Tables give the ionization energy of Cm as 5.99 eV. The ionization energy of praseodymium is 5.47 eV.